Compound & Space group & Case & Functional & Remark & Calculated band gap [eV] & expt. \\
\hline
SrMgZn & P4/nmm & - & HSE06 & - & 0.0 & - \\
LiAl3V2S8 & Imm2 & - & HSE06 & - & 1.6 & - \\
SrCa$_{3}$Rh & Pm-3m & - & r2SCAN & - & 0.0 & - \\
barium metaniobate (BaNb$_{2}$O$_{6}$) & Pmma & (010) plane strained biaxially by -1.6% & TPSSh & - & 2.8 & unstrained BaNb2O6 (C2221): band gap 3.77 eV (powder, diffuse reflectance) \\
NaCeSe2 & R-3m & - & HSE06 & - & 2.8 & - \\
NaLi$_{2}$Cu$_{2}$O$_{4}$ & C2/m & - & r2SCAN & - & 0.1 & - \\
RbLuSiS$_{4}$ & Pnma & - & r2SCAN+rVV10 & - & 3.0 & - \\
Cu2MnSiSe4 & I-42m & +1.6% biaxial strain in the (001) plane & M06-SX & - & 2.0 & - \\
AlBN$_{2}$ & Pmn2$_{1}$ & under 4 GPa pressure & DD-RSH-CAM & - & 6.5 & - \\
SrAuBi & F-43m & - & LDA & - & 0.0 & - \\
Ca2YP & I4/mmm & - & r2SCAN & - & 0.0 & - \\
SrPtSn & P2$_{1}$/c & - & HSE06 & - & 0.0 & - \\
yttrium oxyiodide (YOI) & Pmmn & - & rVV10 & - & 2.9 & - \\
TiNb$_{5}$Ge$_{3}$ & R3 & - & HSE06 & - & 0.0 & - \\
CsBeSiH$_{5}$ & P2$_{1}$/c & - & G0W0 with spin-orbit coupling & - & 6.0 & - \\
GaAlNP & R3m & - & MN15-L & - & 0.0 & - \\
Be$_{4}$AlAsSe$_{4}$ & Cmc2$_{1}$ & - & HSE06 & - & 3.5 & - \\
MnFeSi & Pnma & - & HSE06 & - & 0.0 & - \\
Ca$_{2}$RhSn$_{6}$ & Amm2 & - & r2SCAN & - & 0.0 & - \\
Rh$_{5}$Ga$_{2}$Sb & Pbam & - & r2SCAN & - & 0.0 & - \\
MnH2F6 & C2/c, #15 & - & HSE06 & - & 4.5 & - \\
RhGeTe & P2$_{1}$/c & - & HSE06 & - & 0.7 & - \\
Gd15Cu16VO48 & R3 & - & HSE06 & - & 0.2 & - \\
Rb$_{2}$Pm$_{2}$PaSe$_{6}$ & C2/m & - & HSE06 & 4f levels left out & 2.0 & - \\